DFT results

## LiMnO12P3V (P-1, No. 2)
r²SCAN+U results
calculated E_g^dir: 1.17 eV

## orthorhombic O3PbZr
r2SCAN meta-GGA results
self-trapped electron level depth: 1.29 eV
self-trapping energy of the electron polaron: 0.02 eV

## Li3O4Ta (Pmn21, No. 31)
r2SCAN meta-GGA results
Fröhlich polaron constant α of conduction electrons: 1.84
polaron binding energy for electrons: 162 meV
polaronic electron mass: 1.0 m0
mean energy of the longitudinal polar phonons: 86 meV

## Nb5Pd4Pt (P4/mmm)
r2SCAN meta-GGA results
remark: metallic, and in good metals electrons carry most of the heat
K/G: 2.54
longitudinal sound velocity v_L: 5.38 km s⁻¹
shear sound velocity: 2.74 km s⁻¹
mean sound speed: 3.07 km s⁻¹
Debye temperature θ_D: 361 K
minimum lattice contribution to the thermal conductivity: 0.95 W/(m K)

## AlTe (P63/mmc), at 300 K
r²SCAN+rVV10 results
frequency below which phonons contribute 50% of κ_L: 54 cm-1
frequency below which phonons contribute 90% of κ_L: 86 cm-1

## K2CeSc2Se6 (C2/m)
r²SCAN+rVV10 results
3p orbital population per K atom (occupied states): 6.0
mean energy of the filled potassium 3p states measured from the valence band edge: -13.19 eV
5d orbital population per Ce atom (occupied states): 2.2
4f orbital population per Ce atom (occupied states): 1.0
mean energy of the filled cerium 4f states measured from the valence band edge: -0.65 eV
3d orbital population per Sc atom (occupied states): 1.6

## BiO6Y3 (R-3, No. 148)
HSE06 hybrid DFT results
calculated E_g^dir: 3.86 eV
calculated band gap with SOC: 3.40 eV
calculated E_g^dir (with SOC): 3.41 eV

## Bi8S3 (R-3m)
r²SCAN+rVV10 results
D_calc: 8.67 g/cc
energy above the lowest-energy combination of other phases: 37 meV atom⁻¹
atomisation energy per atom: 2.86 eV atom⁻¹
total DOS at the Fermi energy: 0.06 per eV per atom

## LiN3Si2 (Cmc21, No. 36)
G0W0 with the Bethe-Salpeter equation (from r²SCAN) results
remark: estimated for the indirect exciton, with the direct one at 7.18 eV
calculated E_g^opt (G0W0+BSE): 6.73 eV
experiment: band gap = 6.4 eV (powder)

## FeO6SrTe (C2, No. 5)
HSE06 hybrid DFT results
max abs(m) in Fe atomic spheres: 3.37 μ_B
max abs(m) in O atomic spheres: 0.11 μ_B

## Ga5O12Sb3 (Ia-3d, No. 230)
r2SCAN meta-GGA results
D_calc: 6.28 g/cc
energy above the lowest-energy combination of other phases: 176 meV atom⁻¹
atomisation energy per atom: 4.45 eV atom⁻¹

## CoAu7 (Fm-3m)
DFT (PBEsol) results
remark: not the ground state
D_calc: 18.19 g/cc
avg. NN distance r_NN: 2.852 angstrom
cell length a: 8.067 angstrom
average Au-site bond length (12 nearest neighbors): 2.852 angstrom

## Ba3Ge6N2O12 (P-3, No. 147), free holes
r²SCAN + spin-orbit coupling results
Seebeck coefficient at 600 K and a carrier concentration of 1e+18 cm⁻³: 770 μV/K
Seebeck coefficient at 600 K and a carrier concentration of 1e+19 cm⁻³: 572 μV/K
Seebeck coefficient at 600 K and a carrier concentration of 1e+20 cm⁻³: 374 μV/K
Seebeck coefficient at 600 K and a carrier concentration of 1e+21 cm⁻³: 179 μV/K

## AsGeTe2Zr2 (P-4m2, No. 115)
r²SCAN+rVV10 results
elastic tensor component C11: 160 GPa
elastic tensor component C12: 45.2 GPa
elastic tensor component C13: 24.3 GPa
elastic tensor component C33: 39.2 GPa
elastic tensor component C44: 24.6 GPa
elastic tensor component C66: 69.2 GPa

## NASICON O12P3Ti2
r2SCAN meta-GGA results
elastic tensor component C11: 213 GPa
elastic tensor component C12: 109 GPa
elastic tensor component C13: 77.3 GPa
elastic tensor component C33: 79.5 GPa
elastic tensor component C44: 56.1 GPa
elastic tensor component C14: -8.2 GPa

## Au(111)/BiOCl(001)
r²SCAN+rVV10 results
remark: this method failed a lab check: a work of adhesion's change between two substrates
reversible work per unit area to separate the interface into two free surfaces: 0.40 J/m²
work of adhesion (lesser of the work of separation and twice the metal surface energy): 0.40 J/m²
wetting angle: 132 °

## BaLaAgO3 (P21/m), holes
r²SCAN + spin-orbit coupling results
Seebeck coefficient at 600 K and a carrier concentration of 1e+18 cm⁻³: 821 μV/K
Seebeck coefficient at 600 K and a carrier concentration of 1e+19 cm⁻³: 623 μV/K
Seebeck coefficient at 600 K and a carrier concentration of 1e+20 cm⁻³: 425 μV/K
Seebeck coefficient at 600 K and a carrier concentration of 1e+21 cm⁻³: 228 μV/K

## CuF5Zn (P21/c, No. 14)
r2SCAN meta-GGA results
principal EFG component V_zz at the Cu site: 3.26 ×10²¹ V/m²
Cu-site field-gradient asymmetry parameter: 0.66
abs(C_Q) for Cu: 17.3 MHz
frequency of the uppermost Cu NQR line: 9.27 MHz
principal EFG component V_zz at the Zn site: -5.78 ×10²¹ V/m²
Zn-site field-gradient asymmetry parameter: 0.54

## Li2MgTl (Fm-3m, No. 225)
r2SCAN meta-GGA results
DOS(E_F): 0.29 per eV per atom

## AgB2O6Sr2 (C2/m, No. 12)
r2SCAN meta-GGA results
elastic tensor component C46: -3.2 GPa

## AtCd2Sb (I-42d, No. 122)
r²SCAN+rVV10 results
m_e* in the ab plane: 0.071 m0
m_e*[001]: 0.081 m0

## Sr3Pd2As3 (Cmcm)
r²SCAN+rVV10 results
E_f: -1.11 eV atom⁻¹

## HfMnO6Sr2 (P4/mmm, No. 123)
r²SCAN+U results
m_h (∥ ab): 1.6 m0
hole effective mass along the c axis: 4.7 m0

## CaFeO3 (Pnma), double counting: following, bands: pbesol, kelvin: 600
PBEsol+DMFT at 600 K results
magnetic-ion character at the poorer band edge in DMFT, set to 0 if gapless or if a wide band determines the gap: 0.00 %

## Na3PuTe6Y2 (C2/m, No. 12)
r²SCAN+rVV10 results
calculated bandgap: 0.83 eV

## IrRhSc4 (C2/c, No. 15)
r2SCAN meta-GGA results
magnetic moment: 0.11 μ_B/atom

## Cd4Cs2KRbSb4 (C2/m, No. 12)
r2SCAN meta-GGA results
V/N: 38.4 Å3/atom

## beta-As2Cu2O7
r²SCAN+U results
average atomic basin volume of copper from Bader analysis: 10.3 Å^3
average atomic basin volume of arsenic from Bader analysis: 7.3 Å^3
average atomic basin volume of oxygen from Bader analysis: 14.2 Å^3

## CuNdNi4 (Cmmm, No. 65), (001)-plane biaxial strain: +1.5%, cell clamped out of plane
DFT (PBEsol) results
avg. NN distance r_NN: 2.485 angstrom
maximum first-shell bond length around neodymium: 3.166 angstrom

## Br4F6Ru (P21/c, No. 14)
r²SCAN+rVV10 results
average net Bader charge per Ru atom: 2.52 e
average net Bader charge per Br atom: 0.23 e
average net Bader charge per F atom: -0.58 e

## NiPtF6 (P312)
RPA@r²SCAN results
E_f: -1.61 eV atom⁻¹

## InO4Ru (P2/c, No. 13), double counting: fixed, bands: r2scan, kelvin: 600
r²SCAN+DMFT at 600 K with a fixed double counting results
magnetic-ion character at the poorer band edge in DMFT, set to 0 if gapless or if a wide band determines the gap: 0.00 %